Simulation summary

| Compound | Space group | Case | measured | Theory | Remark | Result |
|---|---|---|---|---|---|---|
| Sm$_2$ZnAl | P4/mmm | keeping the Sm$_2$ZnIn lattice | - | PBEsol+SOC | - | DOS within ~0.2 eV of E$_F$ 4.407 states/eV per atom; maximum spin magnetic moment on a single atom 5.461 Bohr magnetons; maximum absolute m$_{orb}$ over all atomic sites 1.693 Bohr magnetons |
| Li3Pm2YTe6 | C2/m | - | - | r²SCAN+rVV10 | - | electron DOS effective mass 1.0 m0; effective density of states for electrons at T = 300 K 2.7e+19 per cm³; gap to the next-higher conduction band 0.38 eV; hole effective mass 0.54 m0; hole DOS effective mass 1.1 m0; N$_v$ at 300 K 2.9e+19 per cm³ |
| Sc$_9$Co$_4$Ga$_2$Si | P4/mmm | neutral Sc vacancy, scandium-rich environment | - | r²SCAN | - | E$_f$ 0.0 eV |
| KBOC (K$_3$B$_6$O$_{10}$Cl) | R3m | - | - | r²SCAN | - | energy spacing of the two uppermost valence bands 0.06 eV |
| Ru2Ir | I4/mmm | - | - | r²SCAN | - | D$_{calc}$ 15.88 g/cm³; energy relative to competing phases 71 meV/atom; cohesive energy (E$_{coh}$) 6.54 eV/atom; electronic density of states at the Fermi level N(E$_F$) 0.86 per eV per atom |
| Sr$_2$Ni$_5$Si$_4$ | C2/m | - | - | r²SCAN | - | n(Ni 3d) per atom summed over filled states 8.9; DOS-weighted average of E − E$_F$ over occupied Ni 3d states -2.40 eV; n(Si 3p) per atom summed over filled states 3.3; DOS-weighted average of E − E$_F$ over occupied Si 3p states -3.32 eV |
| rock salt cadmium oxide | - | O vacancy hopping, ion charge: -2, path: the easiest | - | HSE06 on a learned potential's paths | - | barrier height for migration 1.20 eV |
| amorphous HfSiO4 | - | Nb on Hf's site, mean over sites | - | r²SCAN | the same calculation in HSE06 failed its lab check; a learned potential made the glass | (+/0) defect level above the top of the valence band 3.13 eV; (0/-) defect level above the top of the valence band 4.02 eV |
| Pt | Fm-3m | - | bulk modulus = 277 GPa (equation of state from compression to 100 GPa) | r²SCAN+rVV10 | - | bulk modulus B 286 GPa |
| Cd$_2$FeHgTe$_4$ | Pmm2 | - | - | MACE-MPA-0 (machine-learned potential) | - | enthalpy of formation -0.2 eV/atom |
| zincite (zinc oxide) | - | Cl substitutional on O, growth conditions most conducive to defect formation | - | r²SCAN with HSE06 band edges | further charges may be stable | E$_{form}$ at the VBM (q = +1) -1.61 eV |
| Sc$_6$ZrAl | Cmmm | - | - | r²SCAN | - | average Bader volume of Sc 17.1 Å³; average Bader volume of Zr 42.4 Å³; average Bader volume of Al 38.2 Å³ |
| NZP-type calcium titanium phosphate | - | neutral O vacancy, 18f (0.07, 0.21, 0.69), under oxygen-rich growth conditions | - | r²SCAN | - | formation energy before relaxation 5.20 eV; change in total magnetic moment 0.0 Bohr magnetons |
| PdSb$_2$S$_4$ | P2$_1$/c | p-type transport | - | HSE06 + SOC | - | Seebeck coefficient at 900 K and a carrier concentration of 1e+18 cm⁻³ 589 μV/K; Seebeck coefficient at 900 K and a carrier concentration of 1e+19 cm⁻³ 393 μV/K; Seebeck coefficient at 900 K and a carrier concentration of 1e+20 cm⁻³ 205 μV/K; Seebeck coefficient at 900 K and a carrier concentration of 1e+21 cm⁻³ 72 μV/K |
| interface between terbium and zinc sulfide (110) | - | - | - | r²SCAN with HSE06 band edges | this method failed a lab check: a barrier's change between two contacts on one III–V crystal; this method failed a lab check: a barrier's change between two nitrides or other such compounds on Si or Ge; 4f levels left out | n-SBH 1.14 eV; p-SBH 2.21 eV |
| Mn5FeCo4 | P4/mmm | - | - | r²SCAN | - | magnetic moment on the iron atom -2.67 Bohr magnetons |
| Ta$_2$O$_3$ | C2/c | - | - | WC | - | calculated band gap 0.0 eV |
| melt-quenched amorphous SiC:H (10 at.% Si, 75 at.% C and 15 at.% H, 2.399 g/cc) | - | - | - | r²SCAN+rVV10 | a learned potential made the glass; this method failed its lab check; its conductivities tend to be low | Allen-Feldman thermal conductivity at 300 K 1.27 W/(m·K); D$_{th}$ at 300 K 0.673 mm²/s |
| CaZrCu$_2$ | P4/mmm | - | - | r²SCAN | - | real relative permittivity (n² − k²) at 633 nm -1.3; imaginary part of the dielectric constant at a wavelength of 633 nm 14 |
| Rb$_{13}$Ag$_2$P$_5$ | Cmcm | - | - | r²SCAN+rVV10 | - | net spin moment 0.0 μ_B/atom |
| PuICl | P3m1 | - | - | r²SCAN+rVV10 | - | real relative permittivity (n² − k²) at 633 nm 2.7; imaginary part of the dielectric constant at a wavelength of 633 nm 1.6 |
| Y$_2$TiAlC | P4/mmm | - | - | PBEsol+DMFT | - | max. long-lived d moment (PM state) 0.411 Bohr magnetons; highest instantaneous on-site magnetic moment of the d electrons 1.597 Bohr magnetons; QP mass enhancement 1.284 |
| Ir$_4$B | R$\bar{3}$m | - | - | r²SCAN | - | D$_{calc}$ 20.24 g/cm³; energy relative to competing phases 183 meV/atom; cohesive energy (E$_{coh}$) 6.88 eV/atom; electronic density of states at the Fermi level N(E$_F$) 0.91 per eV per atom |
| Ti$_4$CO$_3$ | Pm$\bar{3}$m | (100) slab | - | r²SCAN | - | surface formation energy 1.2 J m⁻² |